First-principles data

Compound; Space group; System; measured; Method; Remark; Result
Mg3Ni2Zn; Fd-3m; -; -; r²SCAN; -; "mean Bader basin volume (Mg) 7.6 Å³; mean Bader basin volume (Ni) 27.0 Å³; mean Bader basin volume (Zn) 16.1 Å³"
trigonal hafnium titanium tin carbide HfTi3Sn2C2; P3m1; -; -; r²SCAN; -; resistivity times mean free path along worst axis 30.2 ×10⁻¹⁶ Ω m²
K2NiAs2; Cmcm; holes; -; r2SCAN + spin-orbit coupling; The undoped crystal's own electrons and holes change the coefficient by 10 μV/K or more up to 10¹⁸ per cm³ at 300 K, up to 10²⁰ at 600 K and up to 10²⁰ at 900 K, and the second set's often at heavier doping and lower temperature too. Those values, of which some even have their sign reversed, hang on the gap, and on giving electrons and holes the same relaxation time. r2SCAN usually makes a gap too narrow. HSE06 gives these bands a gap of 1.41 eV; "Seebeck coefficient at 600 K (doping 1e+18 per cm³) -202 μV/K; Seebeck coefficient at 600 K (doping 1e+19 per cm³) -88 μV/K; Seebeck coefficient at 600 K (doping 1e+20 per cm³) 278 μV/K; Seebeck coefficient at 600 K (doping 1e+21 per cm³) 108 μV/K"
Fm-3m YSe(100) on Pmn21 Cu2ZnSiS4(010); -; -; -; r2SCAN+rVV10; this method failed a lab check: work of separation; work of separation 0.490 J/m²
triclinic C32H30Fe2N4O2; P-1; -; -; r2SCAN+rVV10; -; "electrons per atom (filled shells, N 2p) 3.2; band centre from the valence band top (filled shells, N 2p) -5.36 eV; electrons per atom (filled shells, H 1s) 0.7; band centre from the valence band top (filled shells, H 1s) -6.70 eV; electrons per atom (filled shells, Fe 3d) 6.7; band centre from the valence band top (filled shells, Fe 3d) -0.60 eV"
MnRhCuGa; F-43m; -; -; r²SCAN; -; largest spin moment within a sphere 3.83 μB
rhombohedral intermetallic La2RhAu; R-3m; -; -; r²SCAN; -; "electrons per atom (filled shells, La 5d) 2.0; band centre from the Fermi level (filled shells, La 5d) -2.25 eV; electrons per atom (filled shells, La 4f) 0.2; band centre from the Fermi level (filled shells, La 4f) -2.09 eV; electrons per atom (filled shells, Rh 4d) 8.4; band centre from the Fermi level (filled shells, Rh 4d) -2.45 eV"
trigonal intermetallic CeMg2Rh3; P-3m1; -; -; r²SCAN; -; resistivity times mean free path along worst axis 19.0 ×10⁻¹⁶ Ω m²
cubic strontium yttrium tantalate; Fm-3m; -; Sr2YTaO6 (P21/c): optical gap 4.7 eV (at room temperature, from the onset of optical absorption); HSE; -; computed band gap 5.05 eV
monoclinic potassium chromium sulfide KCr5S8; C2/m; -; -; r²SCAN; -; "rms displacement along one axis at 298 K (K) 0.222 Å; rms displacement along one axis at 298 K (Cr) 0.077 Å; rms displacement along one axis at 298 K (S) 0.080 Å"
tetragonal AlInCu2Pd2Zr2; P-4m2; -; -; r²SCAN; -; "elastic constant (C11) 221 GPa; elastic constant (C12) 85.3 GPa; elastic constant (C13) 130 GPa; elastic constant (C33) 177 GPa; elastic constant (C44) 66.4 GPa; elastic constant (C66) 23.0 GPa"
RaV2F6; P-31m; -; -; HSE; -; "computed least direct gap 3.09 eV; computed band gap with spin-orbit coupling 3.06 eV"
monoclinic intermetallic Sc4Pd3Au2; C2/m; -; -; r²SCAN; -; "unscreened plasma energy of free electrons 3.71 eV; least unscreened plasma energy over polarisations 3.52 eV; lowest plasmon 11.34 eV; plasmonic quality −ε1/ε2 at 633 nm 0.23; sunlight absorbed by an opaque piece 44 %; daylight through a 10 nm film 44 %"
Rb2Li2MgZnSe4; C222; -; -; AM05; -; computed band gap 2.19 eV
rhombohedral intermetallic Mg2Pd3Sn; R-3m; -; -; r²SCAN; -; "field gradient Vzz (Mg) -0.40 ×10²¹ V/m²; field gradient's asymmetry (Mg) 0.00; quadrupole coupling size (Mg) 1.93 MHz; highest NQR line (Mg) 0.579 MHz; field gradient Vzz (Pd) -9.81 ×10²¹ V/m²; field gradient's asymmetry (Pd) 0.61"
vanadium aluminum carbide MAX phase; -; -1.5% biaxial strain parallel to (10-10); -; HSE; -; volume 11.3 Å³ per atom
tetragonal Pt4Sr2GeSb3; P-4m2; -; -; r²SCAN; -; "states at the Fermi level per eV per atom of its element (Sr 4d) 0.40; states at the Fermi level per eV per atom of its element (Pt 5d) 0.36; states at the Fermi level per eV per atom of its element (Ge 4s) 0.13; states at the Fermi level per eV per atom of its element (Ge 4p) 0.31; states at the Fermi level per eV per atom of its element (Sb 5s) 0.059; states at the Fermi level per eV per atom of its element (Sb 5p) 0.48"
cubic lanthanum aluminum fluoride LaAlF6; Fm-3m; -1% [110] uniaxial strain; -; HSE06+BSE; doubtful; "binding energy of the lowest direct exciton 2.870 eV; energy of the lowest bright exciton 6.571 eV; refractive index at 589 nm with excitons 1.418"
monoclinic lanthanum copper tin oxide La2CuSnO6; P21/m; -; -; r2SCAN+U; -; volume 13.1 Å³ per atom
(10-10) trigonal intermetallic Sc2Rh3Ga surface; P-3m1; 7.6 Å thick film; -; PET-OMat-S (machine-learned potential); -; surface energy 1.73 J/m²
CaZnPb; P63mc; (11-20) surface, 11.8 Å film; -; GGA-PBEsol; -; density of states within about 0.2 eV of the Fermi level 0.242 states/eV per atom
trigonal magnesium cadmium oxide Mg2CdO3; P-3m1; -; -; r²SCAN; -; formation energy -2.35 eV per atom
trigonal copper gold telluride Cu2AuTe6; P-31m; same cell size and shape as Pd2AuTe6; -; HISS+SOC; -; computed band gap 0.00 eV
tetragonal tantalum vanadium germanide TaVGe; I4/mmm; -; -; GGA-PBEsol; -; volume 15.0 Å³ per atom